## alpha-rhombohedral boron (B), at 7.5 GPa
PET-OMAD-S (machine-learned potential) results
lowest optical phonon frequency at Γ (imaginary shown as negative): 513.1 1/cm
average linear CTE at 300 K: 2.569 ×10⁻⁶ K⁻¹
α⊥c(300 K): 1.185 ×10⁻⁶ K⁻¹
linear thermal expansivity along c at 300 K: 5.337 ×10⁻⁶ K⁻¹
thermodynamic Grüneisen parameter γth at 300 K: 0.651
constant-pressure heat capacity (Cp) at 300 K: 10.63 J/(mol K)
measured: B (phase not stated) at ambient pressure: linear thermal expansion coefficient = 5 10⁻⁶/K (296 K, boron fibre, density 2.4 g/cm3), heat capacity = 2.65 cal/(mol K) (298 K, crystalline); B (β, R-3m) at ambient pressure: linear thermal expansion coefficient = 5 10⁻⁶/K (273 to 373 K); B (β, rhombohedral, R-3m) at ambient pressure: Grüneisen parameter = 1 (high-temperature value, thermal expansion)

## SrAl2P2 [P63/mmc]
GGA-PBEsol results
lowest optical phonon frequency at Γ (imaginary shown as negative): 52.04 1/cm
average linear CTE at 300 K: 8.031 ×10⁻⁶ K⁻¹
α⊥c(300 K): 6.599 ×10⁻⁶ K⁻¹
linear thermal expansivity along c at 300 K: 10.89 ×10⁻⁶ K⁻¹
thermodynamic Grüneisen parameter γth at 300 K: 0.999
constant-pressure heat capacity (Cp) at 300 K: 111.35 J/(mol K)

## MgTlBi [F-43m]
GGA-PBEsol results
lowest optical phonon frequency at Γ (imaginary shown as negative): 55.12 1/cm
average linear CTE at 300 K: 22.16 ×10⁻⁶ K⁻¹
thermodynamic Grüneisen parameter γth at 300 K: 1.840
constant-pressure heat capacity (Cp) at 300 K: 75.57 J/(mol K)
S(298.15 K): 155.88 J/(mol K)

## Ga2AlPSb2 [Imm2]
GGA-PBEsol results
lowest optical phonon frequency at Γ (imaginary shown as negative): 50.82 1/cm
average linear CTE at 300 K: 4.573 ×10⁻⁶ K⁻¹
thermodynamic Grüneisen parameter γth at 300 K: 0.563
constant-pressure heat capacity (Cp) at 300 K: 138.00 J/(mol K)
S(298.15 K): 200.88 J/(mol K)

## CaMoS4 [I41/a]
PET-OMAD-S (machine-learned potential) results
lowest optical phonon frequency at Γ (imaginary shown as negative): 37.13 1/cm
average linear CTE at 300 K: 16.93 ×10⁻⁶ K⁻¹
thermodynamic Grüneisen parameter γth at 300 K: 1.293
constant-pressure heat capacity (Cp) at 300 K: 137.82 J/(mol K)
S(298.15 K): 200.46 J/(mol K)

## Mg2SrS3 [P-3m1]
PET-OMAD-S (machine-learned potential) results
lowest optical phonon frequency at Γ (imaginary shown as negative): 105.0 1/cm
average linear CTE at 300 K: 17.02 ×10⁻⁶ K⁻¹
α⊥c(300 K): 19.68 ×10⁻⁶ K⁻¹
linear thermal expansivity along c at 300 K: 11.71 ×10⁻⁶ K⁻¹
thermodynamic Grüneisen parameter γth at 300 K: 1.773
constant-pressure heat capacity (Cp) at 300 K: 141.78 J/(mol K)

## CuCdGaS3 [Cm]
GGA-PBEsol results
lowest optical phonon frequency at Γ (imaginary shown as negative): 57.09 1/cm
average linear CTE at 300 K: 6.445 ×10⁻⁶ K⁻¹
thermodynamic Grüneisen parameter γth at 300 K: 0.791
constant-pressure heat capacity (Cp) at 300 K: 136.80 J/(mol K)
S(298.15 K): 194.22 J/(mol K)

## MgNbRuIr [F-43m]
PET-OMAD-S (machine-learned potential) results
lowest optical phonon frequency at Γ (imaginary shown as negative): 182.2 1/cm
average linear CTE at 300 K: 7.391 ×10⁻⁶ K⁻¹
thermodynamic Grüneisen parameter γth at 300 K: 1.851
constant-pressure heat capacity (Cp) at 300 K: 92.24 J/(mol K)
S(298.15 K): 113.32 J/(mol K)

## rubidium iodide (RbI) [P63/mmc]
PET-OMAD-S (machine-learned potential) results
lowest optical phonon frequency at Γ (imaginary shown as negative): 44.86 1/cm
average linear CTE at 300 K: 43.30 ×10⁻⁶ K⁻¹
α⊥c(300 K): 67.12 ×10⁻⁶ K⁻¹
linear thermal expansivity along c at 300 K: -4.337 ×10⁻⁶ K⁻¹
thermodynamic Grüneisen parameter γth at 300 K: 1.630
constant-pressure heat capacity (Cp) at 300 K: 52.72 J/(mol K)
measured: RbI (Fm-3m): heat capacity = 53.2 J/(mol K) (298.15 K, evaluated compilation); RbI (NaCl structure, Fm-3m): Grüneisen parameter = 1.51 (298 K, thermal expansion data); RbI (NaCl type, Fm-3m): linear thermal expansion coefficient = 42 10⁻⁶/K; RbI (rocksalt, Fm-3m): linear thermal expansion coefficient = 39 10⁻⁶/K (293 K)

## Al4PAs3 [Pm]
r²SCAN results
lowest optical phonon frequency at Γ (imaginary shown as negative): 78.48 1/cm
average linear CTE at 300 K: 4.179 ×10⁻⁶ K⁻¹
thermodynamic Grüneisen parameter γth at 300 K: 0.621
constant-pressure heat capacity (Cp) at 300 K: 173.20 J/(mol K)
S(298.15 K): 197.76 J/(mol K)

## CdZn2S3 [I-4m2]
PET-OMAD-S (machine-learned potential) results
lowest optical phonon frequency at Γ (imaginary shown as negative): 61.50 1/cm
average linear CTE at 300 K: 5.809 ×10⁻⁶ K⁻¹
thermodynamic Grüneisen parameter γth at 300 K: 0.673
constant-pressure heat capacity (Cp) at 300 K: 137.04 J/(mol K)
S(298.15 K): 190.50 J/(mol K)

## TlAlPAs [R3m]
GGA-PBEsol results
lowest optical phonon frequency at Γ (imaginary shown as negative): 47.94 1/cm
average linear CTE at 300 K: 5.038 ×10⁻⁶ K⁻¹
thermodynamic Grüneisen parameter γth at 300 K: 0.630
constant-pressure heat capacity (Cp) at 300 K: 90.56 J/(mol K)
S(298.15 K): 131.68 J/(mol K)

## Be4CdSSe4 [Imm2]
r²SCAN results
lowest optical phonon frequency at Γ (imaginary shown as negative): 64.14 1/cm
average linear CTE at 300 K: 6.876 ×10⁻⁶ K⁻¹
thermodynamic Grüneisen parameter γth at 300 K: 0.843
constant-pressure heat capacity (Cp) at 300 K: 207.6 J/(mol K)
S(298.15 K): 246.5 J/(mol K)

## Ba2HfTaO6 [Fm-3m]
r²SCAN results
lowest optical phonon frequency at Γ (imaginary shown as negative): 115.0 1/cm
average linear CTE at 300 K: 6.301 ×10⁻⁶ K⁻¹
thermodynamic Grüneisen parameter γth at 300 K: 1.439
constant-pressure heat capacity (Cp) at 300 K: 208.5 J/(mol K)
S(298.15 K): 236.5 J/(mol K)

## Ti6InBi [Pm-3]
GGA-PBEsol results
lowest optical phonon frequency at Γ (imaginary shown as negative): 78.12 1/cm
average linear CTE at 300 K: 10.36 ×10⁻⁶ K⁻¹
thermodynamic Grüneisen parameter γth at 300 K: 1.588
constant-pressure heat capacity (Cp) at 300 K: 199.68 J/(mol K)
S(298.15 K): 270.64 J/(mol K)

## A15 Zr3Au [Pm-3n]
PET-OMAD-S (machine-learned potential) results
lowest optical phonon frequency at Γ (imaginary shown as negative): 89.37 1/cm
average linear CTE at 300 K: 9.099 ×10⁻⁶ K⁻¹
thermodynamic Grüneisen parameter γth at 300 K: 1.626
constant-pressure heat capacity (Cp) at 300 K: 97.80 J/(mol K)
S(298.15 K): 157.00 J/(mol K)

## W2RuPt [P4/mmm]
PET-OMAD-S (machine-learned potential) results
lowest optical phonon frequency at Γ (imaginary shown as negative): 104.6 1/cm
average linear CTE at 300 K: 4.800 ×10⁻⁶ K⁻¹
α⊥c(300 K): 3.344 ×10⁻⁶ K⁻¹
linear thermal expansivity along c at 300 K: 7.713 ×10⁻⁶ K⁻¹
thermodynamic Grüneisen parameter γth at 300 K: 1.638
constant-pressure heat capacity (Cp) at 300 K: 96.20 J/(mol K)

## silica (SiO2) [C2221], at 6 GPa
GGA-PBEsol results
lowest optical phonon frequency at Γ (imaginary shown as negative): 53.97 1/cm
constant-pressure heat capacity (Cp) at 300 K: 44.40 J/(mol K)
S(298.15 K): 43.35 J/(mol K)
measured: SiO2 (phase not stated) at ambient pressure: standard entropy = 41.5 J/(mol K) (298 K); SiO2 (quartz, P3121) at ambient pressure: heat capacity = 44.1 J/(mol K) (single crystal, at 273 or 293 K)

## yttrium orthovanadate (YVO4) [I41/amd]
GGA-PBEsol results
lowest optical phonon frequency at Γ (imaginary shown as negative): 88.46 1/cm
average linear CTE at 300 K: 3.825 ×10⁻⁶ K⁻¹
thermodynamic Grüneisen parameter γth at 300 K: 0.665
constant-pressure heat capacity (Cp) at 300 K: 111.72 J/(mol K)
S(298.15 K): 115.44 J/(mol K)
measured: linear thermal expansion coefficient = 7.3 10⁻⁶/K, heat capacity = 115 J/(mol K) (zircon, 298 K)

## Ti2MoAl [P4/mmm]
GGA-PBEsol results
lowest optical phonon frequency at Γ (imaginary shown as negative): 176.2 1/cm
average linear CTE at 300 K: 7.555 ×10⁻⁶ K⁻¹
thermodynamic Grüneisen parameter γth at 300 K: 1.353
constant-pressure heat capacity (Cp) at 300 K: 93.00 J/(mol K)
S(298.15 K): 105.56 J/(mol K)

## Ta3Al5 [Cmmm]
PET-OMAD-S (machine-learned potential) results
lowest optical phonon frequency at Γ (imaginary shown as negative): 86.58 1/cm
average linear CTE at 300 K: 9.300 ×10⁻⁶ K⁻¹
thermodynamic Grüneisen parameter γth at 300 K: 1.676
constant-pressure heat capacity (Cp) at 300 K: 182.80 J/(mol K)
S(298.15 K): 221.36 J/(mol K)

## CaMg2BiAs [P3m1]
GGA-PBEsol results
lowest optical phonon frequency at Γ (imaginary shown as negative): 82.77 1/cm
average linear CTE at 300 K: 15.01 ×10⁻⁶ K⁻¹
α⊥c(300 K): 13.52 ×10⁻⁶ K⁻¹
linear thermal expansivity along c at 300 K: 17.98 ×10⁻⁶ K⁻¹
thermodynamic Grüneisen parameter γth at 300 K: 1.332
constant-pressure heat capacity (Cp) at 300 K: 120.10 J/(mol K)

## AgIn3As2Se2 [P-4m2]
r²SCAN results
lowest optical phonon frequency at Γ (imaginary shown as negative): 30.01 1/cm
average linear CTE at 300 K: 5.138 ×10⁻⁶ K⁻¹
thermodynamic Grüneisen parameter γth at 300 K: 0.587
constant-pressure heat capacity (Cp) at 300 K: 191.84 J/(mol K)
S(298.15 K): 330.88 J/(mol K)

## SrMg5As4 [P-3m1]
PET-OMAD-S (machine-learned potential) results
lowest optical phonon frequency at Γ (imaginary shown as negative): 62.30 1/cm
average linear CTE at 300 K: 17.37 ×10⁻⁶ K⁻¹
thermodynamic Grüneisen parameter γth at 300 K: 1.557
constant-pressure heat capacity (Cp) at 300 K: 238.8 J/(mol K)
S(298.15 K): 332.4 J/(mol K)

## TiSeTe [F-43m]
GGA-PBEsol results
lowest optical phonon frequency at Γ (imaginary shown as negative): 78.26 1/cm
average linear CTE at 300 K: 14.60 ×10⁻⁶ K⁻¹
thermodynamic Grüneisen parameter γth at 300 K: 1.117
constant-pressure heat capacity (Cp) at 300 K: 73.47 J/(mol K)
S(298.15 K): 115.29 J/(mol K)

## La2YAlO6 [R-3]
r²SCAN results
lowest optical phonon frequency at Γ (imaginary shown as negative): 79.82 1/cm
average linear CTE at 300 K: 6.800 ×10⁻⁶ K⁻¹
thermodynamic Grüneisen parameter γth at 300 K: 1.277
constant-pressure heat capacity (Cp) at 300 K: 200.6 J/(mol K)
S(298.15 K): 218.1 J/(mol K)

## Mg2STe [I-42d]
r²SCAN results
lowest optical phonon frequency at Γ (imaginary shown as negative): 72.73 1/cm
average linear CTE at 300 K: 5.337 ×10⁻⁶ K⁻¹
thermodynamic Grüneisen parameter γth at 300 K: 0.563
constant-pressure heat capacity (Cp) at 300 K: 91.08 J/(mol K)
S(298.15 K): 125.64 J/(mol K)

## GeSi5C6 [Pmm2]
GGA-PBEsol results
lowest optical phonon frequency at Γ (imaginary shown as negative): 169.8 1/cm
average linear CTE at 300 K: 2.443 ×10⁻⁶ K⁻¹
thermodynamic Grüneisen parameter γth at 300 K: 0.712
constant-pressure heat capacity (Cp) at 300 K: 169.9 J/(mol K)
S(298.15 K): 117.42 J/(mol K)

## Cu3Au-type ZrIr3
GGA-PBEsol results
lowest optical phonon frequency at Γ (imaginary shown as negative): 142.5 1/cm
average linear CTE at 300 K: 6.567 ×10⁻⁶ K⁻¹
thermodynamic Grüneisen parameter γth at 300 K: 2.217
constant-pressure heat capacity (Cp) at 300 K: 98.32 J/(mol K)
S(298.15 K): 137.88 J/(mol K)

## monoclinic wolframite scandium niobate (ScNbO4)
GGA-PBEsol results
lowest optical phonon frequency at Γ (imaginary shown as negative): 137.3 1/cm
average linear CTE at 300 K: 3.812 ×10⁻⁶ K⁻¹
thermodynamic Grüneisen parameter γth at 300 K: 0.723
constant-pressure heat capacity (Cp) at 300 K: 113.34 J/(mol K)
S(298.15 K): 104.40 J/(mol K)

## SrNbNO2 [P4mm]
r²SCAN results
lowest optical phonon frequency at Γ (imaginary shown as negative): 140.4 1/cm
thermodynamic Grüneisen parameter γth at 300 K: -0.168
constant-pressure heat capacity (Cp) at 300 K: 98.40 J/(mol K)
S(298.15 K): 110.30 J/(mol K)

## Pb2SeTe [R-3m]
GGA-PBEsol results
lowest optical phonon frequency at Γ (imaginary shown as negative): 47.82 1/cm
average linear CTE at 300 K: 18.02 ×10⁻⁶ K⁻¹
thermodynamic Grüneisen parameter γth at 300 K: 2.000
constant-pressure heat capacity (Cp) at 300 K: 101.72 J/(mol K)
S(298.15 K): 208.92 J/(mol K)